We ran r2SCAN+rVV10 on AgPb2HCl6 in P2_1/c and found that its E_hull is 43 meV atom⁻¹, its cohesive energy is 3.05 eV atom⁻¹, its density ρ is 5.36 g/cm^3 and its ΔE_f with SOC is -1.031 eV atom⁻¹.

When the La-Pd-Ga compound LaPd2Ga3 in P6/mmm is calculated with r²SCAN, the real part of the dielectric constant at a wavelength of 633 nm is -8.7 and the imaginary permittivity ε″ at 633 nm is 15.

When the Rh-In compound RhIn5 in Pmma is calculated with r²SCAN, the modulus of rigidity is 24.1 GPa, the Young's modulus is 64.6 GPa, the Poisson ratio (ν) is 0.34, the density ρ is 8.27 g/cm^3, the bulk modulus is 67.5 GPa and the universal anisotropy index A^U is 0.99.

We ran HSE06+SOC on holes in SrCaSn2Te4 in P2/m and found that its maximum power factor divided by relaxation time at 300 K is 5.0 ×10¹⁰ W/(m K² s), its maximum power factor divided by relaxation time at 600 K is 14 ×10¹⁰ W/(m K² s) and its maximum power factor divided by relaxation time at 900 K is 23 ×10¹⁰ W/(m K² s).

When silver silicide (AgSi23) in Pm-3n is calculated with r²SCAN, the silver 4d occupation number per atom is 9.9, the band center ε_4d − E_F of occupied Ag states is -4.56 eV, the silicon 3p occupation number per atom is 2.8 and the band center ε_3p − E_F of occupied Si states is -3.90 eV.

We ran r²SCAN on YPtAl2 in Cmcm and found that its average Y Bader charge is 1.67 e, its average Pt Bader charge is -4.01 e and its average Al Bader charge is 1.17 e.

We ran r²SCAN on scandium iridium carbide (Sc3IrC4) in Immm and found that its density ρ is 6.69 g/cm^3, its energy above the lowest-energy combination of other phases is -20 meV atom⁻¹, its cohesive energy is 6.82 eV atom⁻¹ and its density of states at the Fermi level is 0.28 per eV per atom.

We ran r²SCAN on GdTaO3 in P21 and found that its largest local moment is 6.84 μ_B, its μ_0M_s is 0.00 T and its min(E_non-FM) − E_FM is -4 meV per magnetic atom.

We ran r2SCAN+U+rVV10 on cesium iron iodide (CsFeI3) in C2/c and found that its elastic stiffness constant C11 is 31.3 GPa, its elastic stiffness constant C12 is 10.3 GPa, its elastic stiffness constant C13 is 6.7 GPa, its elastic stiffness constant C22 is 30.5 GPa, its elastic stiffness constant C23 is 6.6 GPa and its elastic stiffness constant C33 is 35.1 GPa.

We ran r2SCAN+rVV10 on gallium germanide (Ga8Ge) in Fmmm and found that its computed energy band gap is 0.0 eV.

When zirconium titanium carbide (Zr3Ti3C4) in C2 is calculated with r²SCAN, the density ρ is 5.608 g/cm^3, the average nearest-neighbor distance ⟨d_NN⟩ is 2.184 Å, the cell length a is 9.504 Å, the cell parameter along the b axis is 5.581 Å, the c lattice constant is 6.102 Å and the conventional unit-cell parameter β is 121.6 deg.

When the Y-Fe-Zn compound Y12Fe6Zn in Im-3 is calculated with r²SCAN, the μ_0M_s is 0.22 T and the electron spin polarisation at ε_F is -1 %.

When the V-Pd-Au compound VPd4Au in Pmmm is calculated with r²SCAN, the V_zz(V) is 3.39 ×10²¹ V/m², the magnitude of the V quadrupole coupling constant is 4.26 MHz and the highest ν_NQR(V) is 0.914 MHz.

We ran r²SCAN on a neutral Sr vacancy in perovskite SrIrO3 in Pnma (Sr-rich) and found that its E_f (unrelaxed) is 7.48 eV and its change in total magnetization is 2.2 μ_B.

We ran HSE on zincblende strontium telluride and found that its computed direct band gap is 3.676 eV. When SrTe (Fm-3m) is measured, the smallest direct gap is 3.6 eV (optical spectroscopy).

When chromium aluminum silicide (Cr4Al13Si4) in F-43m is calculated with r²SCAN, the elastic stiffness constant C11 is 245 GPa, the elastic stiffness constant C12 is 59.1 GPa and the elastic stiffness constant C44 is 73.2 GPa.

We ran r²SCAN on calcium palladium indium germanide (Ca2Pd5InGe2) in P4/mbm and found that its DOS at E_F is 0.38 per eV per atom.

We ran r2SCAN with HSE06 band edges on an oxygen-site vacancy in Ba2Mg(BO3)2 in R-3m and found that its number of unpaired spins in charge state +2 is 0.00, its number of unpaired spins in charge state +1 is 1, its number of unpaired spins in charge state 0 is 0.00, its number of unpaired spins in charge state -1 is 1 and its number of unpaired spins in charge state -2 is 0.00.

We ran HSE on Al3Rh3NiPd2Zn3 in Imm2 and found that its formation energy per atom is -0.9 eV atom⁻¹.

When C5H4NI in Fdd2 is calculated with r2SCAN+rVV10, the iodine 5p occupation number per atom is 4.9 and the mean energy of the filled iodine 5p states measured from the valence band edge is -1.06 eV.

When AgSeF6 in Fm-3m is calculated with GGA-PBEsol, the lowest optical-branch frequency at the BZ center (negative for an imaginary mode) is 31.09 cm^-1.

When thorium iron phosphide (ThFe4P12) in Im-3 (for T = 300 K) is calculated with r²SCAN, the 100 × F_cubic/F_harmonic at classical thermal displacements is 11 and the off-diagonal contribution to lattice thermal conductivity in percent is 2.

We ran HSE on spinel MgRh2O4 and found that its computed minimum direct energy gap is 3.10 eV and its computed band gap with SOC is 3.12 eV.

We ran r2SCAN+rVV10 on sodium thallium yttrium chloride (Na2TlYCl6) in R-3 and found that its E_hull is 54 meV atom⁻¹, its cohesive energy is 3.84 eV atom⁻¹, its density ρ is 3.14 g/cm^3 and its ΔE_f with SOC is -2.134 eV atom⁻¹.

When NaScSeTe in I2_12_12_1 is calculated with GGA-PBEsol, the V/N is 31 Å³ per atom.

When iron indium oxide (FeInO3) in Pnma is calculated with r2SCAN+U, the conduction-band effective mass is 0.32 m0.

When holes in the valence band of tristrontium aluminate in I4/mmm is calculated with r2SCAN+SOC, the maximum power factor divided by relaxation time at 300 K is 6.6 ×10¹⁰ W/(m K² s), the maximum power factor divided by relaxation time at 600 K is 18 ×10¹⁰ W/(m K² s) and the maximum power factor divided by relaxation time at 900 K is 29 ×10¹⁰ W/(m K² s).

When Hg2SiSe2S2 in P1 is calculated with r²SCAN, the conduction-band effective mass is 0.19 m0.

We ran HSE on KYHP3O10 in P-1 and found that its electronic dielectric constant is 2.49, its real part of the refractive index is 1.58, its optical birefringence is 0.037, its reflectance in the transparent region below the gap is 0.050 and its electronic polarizability is 16.3 Å³ per formula unit.

When rubidium tin telluride (Rb2SnTe4) in Pnma (temperature: 300) is calculated with Boltzmann equation in r2SCAN+rVV10, the mean phonon thermal conductivity κ_ph at 300 K calculated using r2SCAN with van der Waals corrections is 0.30 W/(m·K), the smallest principal value of the lattice thermal conductivity tensor at 300 K from the Boltzmann transport equation with r²SCAN is 0.24 W/(m·K), the max/min LTC anisotropy at 300 K (DFT-r2SCAN + BTE) is 1.57, the ⟨Γ/ω⟩ (phonon BTE, r2SCAN, 300 K) is 4.93 % and the r2SCAN BTE coherent share of κ_lat at 300 K is 35.70 %.

We ran r²SCAN on calcium nickel aluminum silicide (Ca2Ni3AlSi4) in P-4m2 and found that its real part of the dielectric constant at a wavelength of 633 nm is -3.1 and its imaginary permittivity ε″ at 633 nm is 10.

When Hf2NiAsP in P6_3/mmc is calculated with r²SCAN (remark: metallic, and in good metals electrons carry most of the heat), the K/μ is 2.04, the v_l is 5.07 km s⁻¹, the transverse sound velocity is 2.76 km s⁻¹, the average sound velocity is 3.08 km s⁻¹, the Θ_D is 361 K and the κ_L,min is 0.92 W/(m·K).